crystal & symmetry & system & theory & result & measured \\
\hline
WS2-based alloy (WSe2 fraction: 50%, dopant: Nb, doping level: 10^20.66/cm³, growth temp.: 1000 °C, anion share: 0.7) & - & - & VASP (PBEsol with hybrid band edges) & log10 of the holes per cm³ 20.66; log10 of the solubility per cm³ 20.58; supersaturation 0.0526 eV & - \\
LaAlGe & I41md & (001) plane strained biaxially by +2.4% & PET-OMAD-S (machine-learned potential) & volume 24 Å³/atom & unstrained LaAlGe (I41md): volume = 23.23 Å³/atom (diffraction) \\
alpha-CaF2 & - & under 4 GPa & PET-OMAD-S (machine-learned potential) & volume 13 Å³/atom & CaF2 (Fm-3m) at ambient pressure: volume = 13.59 Å³/atom (diffraction) \\
MnFeNi6 & P4/mmm & - & GGA-PBE & lattice constant a 5.027 Å; lattice constant c 3.561 Å; density 8.542 g/cm³; mean distance to the nearest neighbour 2.499 Å; shortest distance from Ni to its first shell of neighbours 2.487 Å; longest distance from Ni to its first shell of neighbours 2.540 Å & - \\
ceria (CeO2) & Fm-3m & (001) plane strained biaxially by +2% & r²SCAN & volume 14 Å³/atom & unstrained CeO2 (Fm-3m): volume = 13.18 Å³/atom (298 K, diffraction) \\
RbLi4AlO4 & C2221 & - & r²SCAN & net magnetic moment 0.0 μB/atom & - \\
CdTh(PO4)2 & P-1 & - & r²SCAN & formation energy -2.8 eV/atom & - \\
rhombohedral perovskite LaAlO3 & - & (0001) plane strained biaxially by +1% & PBE+D3(BJ) & volume 11 Å³/atom & unstrained LaAlO3 (R-3c): volume = 11.05 Å³/atom (diffraction) \\